HSE gives V3Ru4Zn [R-3m, No. 166] a calculated bandgap of 0.00 eV.
r²SCAN gives CaLa2PdIn3Ge2 [Amm2, No. 38] an Im ε_inter at ħω = 3 eV of 14 and an Im ε_inter at ħω = 5 eV of 7.0.
r²SCAN predicts that the (001) surface of Ca2LaSbO6 [P21/c, No. 14] (terminated by O over Ca, from the bulk band edges) has a surface ionization energy of 4.92 eV.
r²SCAN predicts that Y2ScZnN [P4/mmm] has a small-sphere absorption in water over the 400–700 nm range of 17 μm²/μm³ and a small-sphere absorption in water over the 700–1350 nm range of 5.1 μm²/μm³.
r²SCAN gives Yb2Fe3Si5 [P4/mnc, No. 128] an occupation n_5d per Yb atom of 2.4, an occupied Yb 5d band centre relative to E_F of -3.95 eV, an occupation n_4f per Yb atom of 13.6, an occupied Yb 4f band centre relative to E_F of -0.41 eV, an occupation n_3d per Fe atom of 7.0 and an occupied Fe 3d band centre relative to E_F of -2.14 eV.
r²SCAN predicts that Ni4Pd5 [I4/mmm] has a crystallographic density D_x of 10.74 g/cm³, an energy relative to the most stable decomposition products of 50 meV atom⁻¹, a crystal binding energy relative to isolated atoms of 4.31 eV/atom and a DOS at the Fermi level of 1.21 per eV per atom.
r2SCAN+rVV10 predicts that C6H4F3N [P212121, No. 19] has an average Bader volume of C of 9.3 Å^3, an average Bader volume of H of 4.9 Å^3, an average Bader volume of N of 15.9 Å^3 and an average Bader volume of F of 15.7 Å^3.
r²SCAN gives Cr2AgCu [P4/mmm, No. 123] a ΔH_f of 0.25 eV/atom.
r²SCAN predicts that D022 TaPd3 has a V/N of 15.2 Å³/atom. Experimentally, TaPd3 (I4/mmm) has a volume of 15.01 Å³/atom (diffraction).
r2SCAN+U+rVV10 predicts that Cs2RbCrCl6 [Fm-3m] has a net spin moment of 0.00 Bohr magnetons per atom.
r²SCAN gives PrHo3S6 [P21/m, No. 11] a ΔH_f of -2.42 eV/atom.
HSE predicts that Br substituting for Se (5-fold site) in BaBiSe3 [P-1] (1 in 18) has a calculated maximum gap around the Fermi energy of 0.903 eV and a calculated gap between the highest occupied and lowest unoccupied levels of 0.000 eV. As measured, undoped BaBiSe3 (orthorhombic BaBiSe3 type, P212121) has a band gap of 0.9 eV (powder, 300 K, diffuse reflectance).